## rhombohedral graphite (C)
r2SCAN+rVV10 results
mean coefficient of linear thermal expansion at 100 K: 4.6 ppm/K
mean coefficient of linear thermal expansion at 200 K: 6.6 ppm/K
mean coefficient of linear thermal expansion at room temperature: 7.4 ppm/K
mean coefficient of linear thermal expansion at 400 K: 8.0 ppm/K
mean coefficient of linear thermal expansion at 500 K: 8.4 ppm/K
mean coefficient of linear thermal expansion at 700 K: 9.0 ppm/K
experimental value: C (phase not stated): linear thermal expansion coefficient 1 10⁻⁶/K

## Na3Er2PuS6 (space group C2/m)
hybrid DFT (HSE06) results
remark: 4f levels left out
computed Eg (direct): 2.73 eV

## Sc3AlN2 (space group P63/mmc)
DFT (PBEsol) results
modulus of rigidity (G): 96 GPa
Young modulus: 232 GPa

## InNbS2 (space group P-6m2)
DFT (r2SCAN) results
cell volume per atom: 20.8 Å³/atom

## GaGeTe3Tl (space group Cmcm)
r2SCAN+rVV10 results
ratio of absorption cross-section to particle volume for a small sphere suspended in water at wavelengths of 400 to 700 nm: 6.5 μm²/μm³
ratio of absorption cross-section to particle volume for a small sphere suspended in water at wavelengths of 700 to 1350 nm: 1.0 μm²/μm³

## C26H36CoN2O14 (space group P-1)
r2SCAN+rVV10 results
H–O nearest-neighbor distance: 0.97 Å
H–C nearest-neighbor distance: 1.08 Å
C–O nearest-neighbor distance: 1.26 Å
N–C nearest-neighbor distance: 1.34 Å
nearest-neighbour spacing d(C–C): 1.38 Å
Co–O nearest-neighbor distance: 2.04 Å

## Ba2CuF6 (space group Cmce), (110) surface, ending in F over Ba, from the bulk band edges
DFT (r2SCAN) results
E_vac − E_CBM: 3.77 eV

## CoAl(110)–TaN-terminated ε-Fe2N-type Ta2N(−12−11) interface
r2SCAN+rVV10 results
work of separation: 3.99 J m-2
work of adhesion Wad (at most 2γ_metal): 3.99 J m-2
wetting angle θ: 60.6 degrees
interfacial distance: 2.15 Å

## Y2Zn16In (space group R3m)
DFT (r2SCAN) results
number of electrons in occupied 5p states per In atom: 3.6
mean energy of the filled indium 5p states measured from the Fermi level: -3.78 eV

## O5PaRb4 (space group I4)
DFT (r2SCAN) results
slope of ln(magnetic moment) vs. ln(volume): 0.03
B: 23.6 GPa

## BaIn6O12Sr2 (space group P-6), T/K = 600
DFT (r2SCAN) results
50% quantile of the κL-weighted phonon frequency distribution: 57 cm^-1
90% quantile of the κL-weighted phonon frequency distribution: 168 cm^-1

## ThFeAsN (space group P4/nmm)
DFT (r2SCAN) results
lattice vibrational free energy at 50 K: 43 meV per atom
lattice vibrational free energy at 100 K: 39 meV per atom
lattice vibrational free energy at 200 K: 23 meV per atom
lattice vibrational free energy at 600 K: -123 meV per atom
lattice vibrational free energy at 1000 K: -341 meV per atom

## I-42d MgGeP2(001) on a Fm-3m PbS(100) substrate
r2SCAN+rVV10 results
shortest distance across the interface: 2.15 Å

## H8KN3 (space group C222_1)
r2SCAN and r2SCAN+rVV10 results
largest ωLO among the polar modes: 3475 cm^-1

## CrBr3 (space group R-3)
optB88-vdW results
m_spin(Cr): 2.81 μB
experimental value: ordered moment 2.83 μB (rhombohedral BiI3 type, for Cr, polarized neutron diffraction)

## C15 Co2Ta (space group Fd-3m)
r2SCAN+rVV10 results
formation energy from the elements: -0.11 eV/atom

## IrSn4Y2 (space group Amm2)
DFT (r2SCAN) results
formation energy from the elements: -0.58 eV/atom

## Ga3LuZn (space group I4mm)
DFT (PBEsol) results
cell volume per atom: 17.7 Å³/atom

## Im-3m Ta(100) on an I4_1md NbP(001) substrate
r2SCAN+rVV10 results
shortest distance across the interface: 2.66 Å

## As2Cs2NaTl (space group Ibam)
hybrid DFT (HSE06) results
computed bandgap energy: 1.11 eV

## Cu3Sn (space group P6_3/mmc), -1.5% isotropic strain within the (11-20) plane
DFT (LDA) results
average DOS within approximately ±0.2 eV of the Fermi level: 0.272 states/eV per atom
mean biaxial stress (tension positive): -2.560 GPa

## ZrSe2S (space group P21/m), at 600 K
r2SCAN+rVV10 results
κL,a: 3.0 W/mK
lattice thermal conductivity along the b axis: 6.5 W/mK
lattice part of the thermal conductivity along c: 0.69 W/mK

## Hf5Si3 (space group P63/mcm), Zr substituting for Hf (15-fold site), 10% Zr
DFT (r2SCAN) results
average DOS within approximately ±0.4 eV of the Fermi level: 0.448 states/eV per atom

## CaO6P2Tl2 (space group R-3m)
DFT (r2SCAN) results
m*_DOS (electrons): 1.6 m_0
300 K effective density of conduction-band states NC: 5.3e+19 per cm³
energy distance from the lowest conduction band to the next: 0.45 eV
hole effective mass: 1.1 m_0
valence-band density-of-states effective mass: 1.4 m_0
effective valence band density of states (300 K): 4e+19 per cm³